DFT results

crystal, symmetry, system, functional, result, experiment
Mo2SeS3, Cm, "sheet, 1 layer", PBE+D3(BJ), cleavage energy Ecl 0.52 J/m², -
CdCl2, "Pnnm, orthorhombic", -, r²SCAN+rVV10, volume per atom 24.3 Å3/atom, CdCl2 (R-3m): volume = 24.94 Å³/atom (diffraction)
zinc blende AlAs, -, -3.6% uniaxial strain parallel to [110], PET-OMAD-S (machine-learned potential), strain energy per atom 9.751 meV atom⁻¹; uniaxial stress σ (positive in tension) -3.793 GPa, -
LaRh, "Fm-3m, cubic", -, PBE, volume per atom 25.1 Å3/atom, -